r²SCAN run on calcium nickel silicide Ca3Ni4Si4 (space group I-43m) finished: electron–phonon mass-enhancement parameter λ = 0.37, share of the total EPC constant due to the three lowest-frequency phonon branches = 11 %, T_c = 0.20 K, T_c^aniso = 0.23 K, critical temperature T_c estimated with McMillan's equation = 0.22 K, superconducting transition temperature from the Allen–Dynes formula = 0.23 K
r²SCAN run on barium strontium magnesium nitride BaSrMg4N4 (space group P-3m1) finished: elastic shear modulus = 69 GPa, elastic modulus = 168 GPa
r²SCAN run on KAgF3 (space group Pnma) finished: m_e* = 0.99 m₀
r²SCAN+rVV10 run on AsGeLa2 (space group Cmcm) finished: absorption cross section per unit volume of a small sphere in water from 400 to 700 nm = 12 μm²/μm³, absorption cross section per unit volume of a small sphere in water from 700 to 1350 nm = 6.8 μm²/μm³
r²SCAN run on Sc-Ag-In compound Sc12AgIn3 (space group P4/mmm) finished: mean Bader basin volume V_Bader of Sc = 16.8 Å3, mean Bader basin volume V_Bader of Ag = 37.9 Å3, mean Bader basin volume V_Bader of In = 40.3 Å3
r²SCAN run on gadolinium bismuth oxide Gd6BiO12 (space group R-3) finished: axial strain ε_a (%) at a volume strain of 1% = 0.33, percentage lattice strain Δc/c at 1% volume dilatation = 0.34
HSE06 run on Mg2S3Te2Zn3 (space group R3m), +2% uniaxial strain along [1-100] finished: atomic volume = 24.8 Å³/atom
r²SCAN run on NiRh2Ir (space group I4/mmm) (remark: With all its spins parallel, the crystal lies 6.2 meV per spin above this order in r2SCAN, which is far less than in the model. So its spins don't follow the model, and none of these values can be relied on) finished: average spin moment per Ni atom including induced moments = 1.05 μ_B
r²SCAN and HSE06 run on gadolinium hafnium oxide Gd2HfO5 (space group Pnma) finished: ε(0) = 14.2
r²SCAN + spin-orbit coupling run on Nb-Cr-Mn compound Nb2CrMn3 (space group R-3m) finished: chromium orbital moment m_orb for S ∥ c = -0.021 μ_B
r²SCAN run on calcium magnesium chromium oxide Ca2MgCrO6 (space group I4/m) finished: calculated minimum direct band gap = 0.765 eV
r²SCAN run on zirconium tin boride Zr5Sn3B (space group P63/mcm) finished: ε″ (interband, 3 eV) = 14, ε″ (interband, 5 eV) = 11
r²SCAN run on CaMg3N4Si (space group I41/a), (110) surface, outermost layer Ca, subsurface Ca and N finished: surface energy per unit area = 1.63 J m-2
r²SCAN+rVV10 run on AuSbSe (space group C2/c) finished: selenium 4p occupation number per atom = 4.5, VBM-referenced center of mass of the occupied Se 4p partial DOS = -3.37 eV
r²SCAN run on zinc-blende ZnS (space group F-43m), Na on Zn's site next to interstitial H finished: E_bind (Na_Zn[−] + H_i[+] → (Na_Zn–H_i)[0], positive means attraction) = 0.90 eV, E_bind (Na_Zn[−] + H_i[−] → (Na_Zn–H_i)[2−], positive means attraction) = -0.25 eV
r²SCAN with HSE06 band edges run on copper mercury indium sulfide CuHg2InS4 (space group Pmn21), magnesium dopant on an indium site finished: ε(0/−) − E_v = 0.03 eV, E_c − ε(0/−) = 0.69 eV
r²SCAN+rVV10 run on Rb2MnSc2Se6 (space group C2/m) finished: hole effective density of states (Nv) at 300 K = 1.9e+19 cm^-3, energy offset ΔE to the next same-spin valence band = 0.00 eV, splitting between the highest spin-up and highest spin-down valence states = 0.09 eV
r²SCAN run on Cu2FeSnSe4 (space group I-42m) finished: hole eff. mass (ab plane) = 0.70 m₀, m_h* (∥ c) = 1.7 m₀
r²SCAN run on GeIn2SiSr (space group P3m1) finished: absorption cross section per unit volume of a small sphere in water from 400 to 700 nm = 7.8 μm²/μm³, absorption cross section per unit volume of a small sphere in water from 700 to 1350 nm = 1.4 μm²/μm³
r²SCAN + spin-orbit coupling run on zirconium iron arsenide ZrFeAs (space group I4/mmm) finished: spin magnetization = 0.58 T
an optimally tuned hybrid (PBE-based) run on zircon lutetium orthovanadate finished: optimally tuned α_SR = 23.1 %, spread Ω of the Wannier function used in the optimal tuning = 1.10 Å²
HSE06+BSE run on BaTiO3 (space group Amm2), +4.5% shear strain between [010] and [100] finished: electron–hole binding energy of the lowest direct excitonic state = 0.434 eV, optical gap (lowest bright exciton) = 3.821 eV, n at 589 nm including e–h interaction = 2.381 [expt.: unstrained BaTiO3 (orthorhombic, Amm2): refractive index 2.395 (at 589 nm, least principal value)]
r²SCAN run on Zn-Ga compound ZnGa (space group C2/m) finished: absorption cross section per unit volume of a small sphere in water from 400 to 700 nm = 4.8 μm²/μm³, absorption cross section per unit volume of a small sphere in water from 700 to 1350 nm = 1.8 μm²/μm³
r²SCAN+rVV10 run on magnesium antimonide (Mg3Sb2) (space group P213) finished: atomic volume = 29.1 Å³/atom [expt.: Mg3Sb2 (P-3m1): volume 26.18 Å³/atom (diffraction)]